Q: What does r2SCAN give for Tl2CeNpO6 in Fm-3m?
A: The magnetization M is 0.00 μ_B/atom.

Task: estimate the r2SCAN+rVV10 result for Sr2Ni in Pnma.
Answer: magnetization M 0.00 μ_B/atom

Task: estimate the r2SCAN result for Na₂CdInO₄ in P2/m.
Answer: magnetization M 0.12 μ_B/atom

Task: estimate the r2SCAN result for FeCo2Pt3 in Cmmm.
Answer: magnetization M 1.44 μ_B/atom

Task: estimate the v2-sregTM result for a (110)-oriented surface of TiVC in I4̄2d (7.3 Å slab).
Answer: magnetization M 0.24 μ_B/atom

Q: What does r2SCAN+U give for BaNiB₂O₅ in P1?
A: The magnetization M is 0.00 μ_B/atom.

Q: What does HSE06 give for manganese hexafluorotitanate in Fm3̄m (-0.5% equibiaxial strain in (111))?
A: The magnetization M is 0.62 μ_B/atom.

Task: estimate the PBEsol result for 1:2 ordered perovskite barium nickel niobate.
Answer: magnetization M 0.13 μ_B/atom
Experimentally, Ba3NiNb2O9 (P-3m1) has a saturation moment per atom of 0.1467 μB (polycrystal, in a saturating field, 1.4 K, high-field DC magnetization).

Q: What does r2SCAN give for K2Ru3O8 in C2/m?
A: The magnetization M is 0.00 μ_B/atom.

Task: estimate the r2SCAN+rVV10 result for CaAgSF in Pccm.
Answer: magnetization M 0.00 μ_B/atom

Task: estimate the HSE06 result for Fe₄Ga₃Ge in R3.
Answer: magnetization M 1.11 μ_B/atom

Task: estimate the r2SCAN result for Mn3Al2B in P4132.
Answer: magnetization M 1.29 μ_B/atom

Task: estimate the r2SCAN+U result for ordered Sr₁.₂₅Ca₀.₇₅MnFeO₆ in Cm.
Answer: magnetization M 0.55 μ_B/atom

Task: estimate the r2SCAN result for Ba₃InN in C2/m.
Answer: magnetization M 0.00 μ_B/atom

Q: What does r2SCAN give for CuZnSnO₄ in Imma?
A: The magnetization M is 0.00 μ_B/atom.

Task: estimate the r2SCAN+U result for LiPbCeBr₆ in P3̄1c.
Answer: magnetization M 0.11 μ_B/atom

Q: What does HSE06 give for FeCu₄S₄ in I4̄2m?
A: The magnetization M is 0.44 μ_B/atom.

Task: estimate the r2SCAN+U result for CaBiVO₅ in Pbca.
Answer: magnetization M 0.00 μ_B/atom

Task: estimate the r2SCAN result for HgCd₂ in I4/mmm.
Answer: magnetization M 0.00 μ_B/atom

Task: estimate the r2SCAN+rVV10 result for Sr₂InNpS₆ in P2₁/c.
Answer: magnetization M 0.20 μ_B/atom

Q: What does PBEsol give for MgY₂Ni₉ in R3m (+1.5% biaxial strain parallel to (101̄0), zero out-of-plane strain)?
A: The magnetization M is 0.14 μ_B/atom.

Q: What does r2SCAN give for Co2Ni4B in Pbcm?
A: The magnetization M is 0.00 μ_B/atom.

Task: estimate the MS-B86bl result for CoNi₅ in P6̄2m.
Answer: magnetization M 0.87 μ_B/atom

Q: What does HSE06 give for CsRbCdNiF₆ in F4̄3m (magnetic ordering: ferromagnetic)?
A: The magnetization M is 0.20 μ_B/atom.